DFT results

We ran r2SCAN on cubic perovskite gadolinium aluminate and found that its G is 153 GPa, its Young modulus is 373 GPa, its Poisson's ratio (μ) is 0.22, its D_calc is 7.58 g cm⁻³, its bulk modulus B is 222 GPa and its universal anisotropy index (5G_V/GR + KV/KR − 6) is 0.06. When GdAlO3 (orthorhombic perovskite, Pnma) is measured, the bulk modulus is 191 GPa (single crystal, single-crystal XRD). When GdAlO3 (perovskite, Pnma) is measured, the shear modulus is 120 GPa (isotropic aggregate) and the density is 7.44 g/cm³ (from unit-cell volume).
When monoclinic SrCaN [C2/m] is calculated with r²SCAN+rVV10, the unscreened Drude plasma frequency ħω_p is 2.67 eV, the lowest principal unscreened plasma frequency is 0.91 eV, the lowest plasmon energy is 1.38 eV, the onset of interband transitions is 1.72 eV, the photon-energy span of the clear window above the plasmon is 0.34 eV and the solar absorptance of an opaque sample is 69 %.
When monoclinic Zr3Mo3C4 [C2] is calculated with r²SCAN+D3(BJ)-ATM, the density of states within about 0.2 eV of the Fermi energy is 0.508 states/eV per atom.
We ran HSE06 with spin–orbit coupling on electron carriers in triclinic RbY(SeO3)Cl2 [P-1] (remark: The electrons are so heavy that they may hop rather than move in bands, which the calculation assumes) and found that its largest ratio of power factor to scattering time at 300 K is 15 ×10¹⁰ W/(m K² s), its largest ratio of power factor to scattering time at 600 K is 21 ×10¹⁰ W/(m K² s) and its largest ratio of power factor to scattering time at 900 K is 23 ×10¹⁰ W/(m K² s).
When a neutral Pd vacancy defect in monoclinic CaPdIn4 [P2_1/m] (24 atoms/cell) is calculated with HSE06, the density of states within about 0.4 eV of the Fermi energy is 0.334 states/eV per atom.
We ran r2SCAN on tetragonal HfTi2AuC [P4/mmm] (remark: metallic, and in good metals electrons carry most of the heat) and found that its bulk modulus divided by modulus of rigidity is 1.52, its longitudinal wave velocity is 5.71 km s⁻¹, its transverse sound velocity is 3.38 km s⁻¹, its mean sound velocity vm is 3.74 km s⁻¹, its Debye temp. is 447 K and its κL,min is 1.1 W/(m K).
When cubic Fr2RbCeCl6 [Fm-3m] is calculated with r²SCAN+U, the VBM-referenced center of mass of the occupied Cl 3p partial DOS is -3.09 eV.
When β-indium monoselenide [P6_3/mmc] is calculated with r²SCAN+D3(BJ), the computed energy gap is 0.87 eV. When it is measured, the band gap is 1.34 eV (as the energy of the lowest free exciton, at 17 K, by optical absorption, on a single crystal).
We ran r²SCAN+rVV10 on triclinic C9H12BIO5 [P-1] and found that its computed energy gap is 3.57 eV.
When CdTe(110) with a NbNi3 overlayer is calculated with r²SCAN with HSE06 band edges (remark: this method failed its lab check), the n-type Schottky barrier height is -0.05 eV and the p-type Schottky barrier height is 1.29 eV.
We ran r2SCAN on a (11-20)-oriented surface of hexagonal KAs4O6(N3) [P6/mmm] (a half-occupied layer of O termination above KAs4O2N3, from the bulk band edges) and found that its E_vac − E_CBM is 1.67 eV.
We ran r2SCAN on HfRh2Cu [Fm-3m] and found that its ħω_p is 4.54 eV, its vF,rms is 4.15 ×10⁵ m/s and its ρ0λ product is 10.5 ×10⁻¹⁶ Ω m².